DFT results

scheelite lithium gadolinium fluoride was studied in BLYP, where its shear modulus of a randomly oriented polycrystal equals 30.8 GPa, its isotropic Young's modulus equals 80.9 GPa, its orientation-averaged Poisson's ratio equals 0.312, its elastic constant C11 equals 105 GPa, its elastic constant C12 equals 46.3 GPa and its elastic constant C13 equals 53.6 GPa.

In experiments on CeSn3 (Pm-3m), the Young's modulus is 69 GPa (nanoindentation) and the C11 is 81 GPa. Within AM05, cubic Ce-Sn compound CeSn3 (space group Pm-3m) is found to have a shear modulus of a randomly oriented polycrystal of 38.4 GPa, an isotropic Young's modulus of 97.5 GPa, an orientation-averaged Poisson's ratio of 0.269, an elastic constant C11 of 107 GPa, an elastic constant C12 of 51.9 GPa and an elastic constant C13 of 51.9 GPa.

Measurements on CdF2 (Fm-3m) find a shear modulus of 33 GPa, a Poisson's ratio of 0.36 (fluorite, 295 K, Hill average of single-crystal constants, ultrasonic pulse), a C11 of 182.7 GPa (fluorite, single crystal, 300 K, ultrasonic) and a C12 of 68 GPa (fluorite, single crystal, 300 K, ultrasonic). fluorite cadmium fluoride (space group Fm-3m) was studied in r2SCAN+rVV10, where its shear modulus of a randomly oriented polycrystal equals 35.7 GPa, its isotropic Young's modulus equals 97.4 GPa, its orientation-averaged Poisson's ratio equals 0.362, its elastic constant C11 equals 196 GPa, its elastic constant C12 equals 78.9 GPa and its elastic constant C13 equals 78.9 GPa.

As measured, TiO2 (P42/mnm) has a shear modulus of 112.4 GPa (rutile, 298 K, isotropic average), a Young's modulus of 283 GPa (rutile, ceramic), a Poisson's ratio of 0.28 (rutile), a C11 of 273 GPa (rutile, single crystal, 293 K), a C12 of 176 GPa (rutile, single crystal, 293 K) and a C13 of 147 GPa (rutile, single crystal). Within r2SCAN meta-GGA, rutile titanium dioxide is found to have a shear modulus of a randomly oriented polycrystal of 120 GPa, an isotropic Young's modulus of 307 GPa, an orientation-averaged Poisson's ratio of 0.282, an elastic constant C11 of 291 GPa, an elastic constant C12 of 198 GPa and an elastic constant C13 of 165 GPa.

In experiments on Be2C (Fm-3m), the Young's modulus is 340 GPa (ceramic, sintered) and the Poisson's ratio is 0.1. antifluorite beryllium carbide was studied in revTPSS, where its shear modulus of a randomly oriented polycrystal equals 231 GPa, its isotropic Young's modulus equals 500 GPa, its orientation-averaged Poisson's ratio equals 0.0825, its elastic constant C11 equals 566 GPa, its elastic constant C12 equals 16.8 GPa and its elastic constant C13 equals 16.8 GPa.

Within DFT-LDA, inyoite (CaB3O3(OH)5·4H2O) is found to have a shear modulus of a randomly oriented polycrystal of 24.1 GPa, an isotropic Young's modulus of 61.9 GPa, an orientation-averaged Poisson's ratio of 0.282, an elastic constant C11 of 89.2 GPa, an elastic constant C12 of 27.7 GPa and an elastic constant C13 of 30.7 GPa.

As measured, ZrC (Fm-3m) has a shear modulus of 172 GPa (single crystal, 298 K, carbon-deficient, C/Zr 0.94-0.89), a Young's modulus of 390 GPa (293 K), a Poisson's ratio of 0.19 (cubic), a C11 of 472 GPa (rock salt, single crystal) and a C12 of 98.7 GPa (cubic, single crystal, 298 K). rock-salt zirconium carbide (space group Fm-3m) was studied in optB86b-vdW, where its shear modulus of a randomly oriented polycrystal equals 167 GPa, its isotropic Young's modulus equals 404 GPa, its orientation-averaged Poisson's ratio equals 0.207, its elastic constant C11 equals 486 GPa, its elastic constant C12 equals 102 GPa and its elastic constant C13 equals 102 GPa.

Within BLYP, alunite (KAl3(SO4)2(OH)6) is found to have a shear modulus of a randomly oriented polycrystal of 38.7 GPa, an isotropic Young's modulus of 90.6 GPa, an orientation-averaged Poisson's ratio of 0.172, an elastic constant C11 of 152 GPa, an elastic constant C12 of 37.0 GPa and an elastic constant C13 of 14.7 GPa.